Computed values

Formula & Space group & Case & Theory & Cell volume per atom [Å3/atom] & observed \\
\hline
magnesium iron fluoride MgFeF$_{4}$ & #15 & - & r2SCAN+U & 11 & - \\
magnesium hafnium palladium antimonide MgHfPd$_{2}$Sb$_{2}$ & #122 & - & r2SCAN & 21 & - \\
Hf4Ir4BiSb3 & P-43m & - & PBEsol & 21 & - \\
intermetallic TaW$_{2}$Nb & #216 & - & PBEsol & 16 & - \\
intermetallic Mg$_{3}$TaAu$_{4}$ & #123 & - & HSE06 & 17 & - \\
SiSn & P-6m2 & at 3 GPa & r2SCAN & 26 & - \\
lutetium selenide Lu$_{2}$Se$_{3}$ & #164 & - & HSE12 & 30 & - \\
Ti3GaN2 & P63/mmc & at 10 GPa & HSE06 & 11 & - \\
Zn$_{8}$SSe$_{7}$ & #156 & - & HSE06 & 23 & - \\
Ti$_{4}$GeSi$_{3}$ & #11 & - & r2SCAN & 15 & - \\
6H-Ba$_{4}$Ta$_{2}$O$_{9}$ & #176 & - & HSE06 & 18 & volume 17.83 Å³/atom (diffraction) \\
U$_{2}$H$_{2}$IBr$_{3}$ & #156 & - & r2SCAN+rVV10 & 25 & - \\
intermetallic Ir$_{2}$ZnAl & #139 & - & r2SCAN+SOC & 13 & - \\
zirconium sulfide ZrS$_{2}$ & #166 & - & r2SCAN+rVV10 & 23 & - \\
intermetallic Fe$_{5}$Al & #12 & non-spin-polarized & PBEsol & 11 & - \\
rubidium potassium sodium sulfide RbKNa$_{2}$S$_{2}$ & #99 & - & PBEsol & 26 & - \\
chromium nitride Cr$_{4}$N & #109 & - & r2SCAN & 12 & - \\
Cs2NaAlF6 & Fm-3m & - & B3LYP & 17 & Cs2NaAlF6 (R-3m): volume 16.42 Å³/atom (diffraction) \\
C$_{3}$H$_{6}$Cl$_{6}$Si$_{3}$ & #2 & - & rVV10 & 16 & volume 17.37 Å³/atom (293 K, diffraction) \\
calcium tin magnesium selenide Ca$_{2}$SnMg$_{2}$Se$_{5}$ & #107 & - & PBEsol & 24 & - \\
intermetallic Au$_{3}$Cd$_{2}$ & #139 & - & r2SCAN & 19 & - \\
alpha-SnO & P4/nmm & -3% uniaxial strain along [110] & rVV10 & 18 & unstrained SnO (P4/nmm): volume 17.48 Å³/atom (diffraction) \\
magnesium zinc oxide Mg$_{2}$ZnO$_{3}$ & #71 & - & r2SCAN & 9 & - \\
half-Heusler MgPdSb & - & - & r2SCAN & 21 & - \\